Formula & Space group & System & Functional & Volume [Å³ per atom] & lab value \\
\hline
Ba$_{2}$Pd(AsO$_{4}$)$_{2}$ & C2/m, monoclinic & - & DFT-r2SCAN & 18 & - \\
Cr2GaC & P63/mmc & - & DFT-r2SCAN & 12 & - \\
Ba2Pb2YCu3O8 & P2221 & - & DFT-r2SCAN & 15 & - \\
silver americium fluoride (Ag$_{3}$AmF$_{7}$) & Cm, monoclinic & - & DFT-r2SCAN & 16 & - \\
MgCd3S4 & P3m1 & - & DFT (LDA) & 23 & - \\
lithium cerium nickel sulfide (LiCe$_{2}$NiS$_{5}$) & Cmc2$_{1}$, orthorhombic & - & DFT-r2SCAN & 20 & - \\
Ag-Pt-Zn compound Ag$_{2}$Pt$_{3}$Zn & P4/mmm, tetragonal & - & PET-OMat-S (machine-learned potential) & 16 & - \\
GaAlPAs & R3m, rhombohedral & -2% uniaxial strain along [0001] & DFT (LDA) & 21 & - \\
La3Ru2Ge7 & Cmmm & - & DFT-r2SCAN & 21 & - \\
lanthanum iron antimonide (LaFeSb$_{2}$) & Pmma, orthorhombic & - & DFT-r2SCAN & 26 & - \\
magnesium cobalt phosphide (MgCo$_{6}$P$_{4}$) & P$\bar{6}$m2, hexagonal & - & vdW-DF3-opt2 & 11 & volume = 11.62 Å³/atom (diffraction) \\
Ca-Ga compound Ca$_{3}$Ga$_{2}$ & P4/mbm, tetragonal & - & DFT-r2SCAN & 28 & - \\
PHSF2 & P21/c & - & r²SCAN+rVV10 & 16 & - \\
iron oxide (FeO) & Immm, orthorhombic & - & r²SCAN+U & 10 & FeO (R-3m): volume = 10.04 Å³/atom (12 K, diffraction) \\
GaAl4N2P3 & R3m & -1.6% biaxial strain in the (10-10) plane & DFT-PBEsol & 16 & - \\
hollandite TiO2 & I4/m & - & r²SCAN+U & 13 & TiO2 (P42/mnm): volume = 10.41 Å³/atom (diffraction) \\